Simulation summary

| Formula | Space group | System | Method | Remark | Result | lab value |
|---|---|---|---|---|---|---|
| Rh3NiGa2 | Cmmm | - | optPBE-vdW | - | density of states within about 0.2 eV of the Fermi energy 0.883 states/eV per atom; DOS spin polarization near EF -30.93 %; highest spin moment of any atom 0.555 μ_B | - |
| Fe3Ge | Fm-3m | +2.4% strain along [111], no Poisson relaxation | WC | - | density of states within about 0.2 eV of the Fermi energy 0.851 states/eV per atom; mean carrier speed at the Fermi energy 3.355 10⁵ m/s; DOS spin polarization near EF -32.85 %; highest spin moment of any atom 2.546 μ_B | unstrained Fe3Ge (Pm-3m): ordered moment = 2.2 μB (for Fe, by magnetisation measurements) |
| Hf2Zr2CN3 | P3m1 | 4.5 GPa | DFT (PBEsol) | - | density of states within about 0.2 eV of the Fermi energy 0.255 states/eV per atom | - |
| Na2MgTiTe4 | P2/m | - | DFT (r2SCAN) | - | density of states within about 0.2 eV of the Fermi energy 0.161 states/eV per atom | - |
| P3-type NaVS2 | - | +1% [11-20] uniaxial strain | DFT (PBEsol) | not the ground state | density of states within about 0.2 eV of the Fermi energy 1.002 states/eV per atom; mean carrier speed at the Fermi energy 0.885 10⁵ m/s; DOS spin polarization near EF 98.03 %; highest spin moment of any atom 1.807 μ_B; strain energy -0.457 meV/atom; σ (uniaxial, tension positive) -0.085 GPa | - |
| MgTiCu4 | F-43m | - | DFT (r2SCAN) | - | density of states within about 0.2 eV of the Fermi energy 0.522 states/eV per atom | - |
| ZnCu3O4 | Pmm2 | - | rVV10 | - | density of states within about 0.2 eV of the Fermi energy 0.485 states/eV per atom; DOS spin polarization near EF 3.85 %; highest spin moment of any atom 0.112 μ_B | - |
| RbTiBr3 | P63/mmc | -2.4% biaxial strain in (11-20), no Poisson relaxation | DFT (LDA) | - | density of states within about 0.2 eV of the Fermi energy 0.500 states/eV per atom; highest spin moment of any atom 0.985 μ_B | - |
| NbWMoSi6 | Fmm2 | - | DFT (r2SCAN) | - | density of states within about 0.2 eV of the Fermi energy 0.273 states/eV per atom | - |
| ordered YFe2Si1.5Ge0.5 | Amm2 | +2.4% (001) biaxial strain | DFT (r2SCAN) | - | density of states within about 0.2 eV of the Fermi energy 0.679 states/eV per atom; strain energy 15.15 meV/atom; mean in-plane normal stress in the tension-positive convention 6.745 GPa | - |
| FeCo8 | I4/mmm | -0.8% uniaxial strain along [100] | DFT (r2SCAN) | - | density of states within about 0.2 eV of the Fermi energy 0.686 states/eV per atom; DOS spin polarization near EF -64.23 %; highest spin moment of any atom 2.808 μ_B | - |
| Au5Ag6Zn | Immm | (001) surface, 18.1 Å thick | DFT (r2SCAN) | doubtful | density of states within about 0.2 eV of the Fermi energy 0.285 states/eV per atom | - |
| SrPt3Si2 | P6/mmm | - | rSCAN | doubtful | density of states within about 0.2 eV of the Fermi energy 0.473 states/eV per atom | - |
| HoFe3Zn2 | P6/mmm | - | MVS | - | density of states within about 0.2 eV of the Fermi energy 0.769 states/eV per atom; DOS spin polarization near EF -54.54 %; highest spin moment of any atom 3.711 μ_B | - |
| VTi2SiC4 | P3m1 | -0.5% uniaxial strain along [11-20] | DFT (LDA) | - | density of states within about 0.2 eV of the Fermi energy 0.372 states/eV per atom | - |
| 211 MAX phase V2AlC | - | -2.4% (11-20) biaxial strain | DFT (PBEsol) | - | density of states within about 0.2 eV of the Fermi energy 0.532 states/eV per atom; strain energy 17.74 meV/atom; mean in-plane normal stress in the tension-positive convention -10.24 GPa | - |
| WTi5N3 | P3m1 | on the lattice of WMo5N3 | optB88-vdW | - | density of states within about 0.2 eV of the Fermi energy 0.940 states/eV per atom | - |
| Ru4Cu | Immm | - | DFT (PBEsol) | - | density of states within about 0.2 eV of the Fermi energy 1.012 states/eV per atom | - |
| rock salt TiC | Fm-3m | +0.5% [110] uniaxial strain | TPSS | - | density of states within about 0.2 eV of the Fermi energy 0.147 states/eV per atom; strain energy 0.171 meV/atom; σ (uniaxial, tension positive) 2.125 GPa | - |
| AgCuNiSn | P21/m | (010) surface, 6.5 Å thick | DFT (LDA) | doubtful | density of states within about 0.2 eV of the Fermi energy 0.476 states/eV per atom | - |
| Au2HgSiSe3Te | Cm | lattice fixed to that of Ag2HgSiSe3Te | DFT (PBEsol) | - | density of states within about 0.2 eV of the Fermi energy 0.067 states/eV per atom | - |
| Nb2Ni3Co | R-3m | at 10 GPa | optB88-vdW | - | density of states within about 0.2 eV of the Fermi energy 1.582 states/eV per atom | - |
| MgRhZn | Amm2 | +1% (100) biaxial strain | DFT (PBEsol) | - | density of states within about 0.2 eV of the Fermi energy 0.256 states/eV per atom; strain energy 2.128 meV/atom; mean in-plane normal stress in the tension-positive convention 2.293 GPa | - |
| RuCrP2 | Pmc21 | - | DFT (PBEsol) | - | density of states within about 0.2 eV of the Fermi energy 0.768 states/eV per atom | - |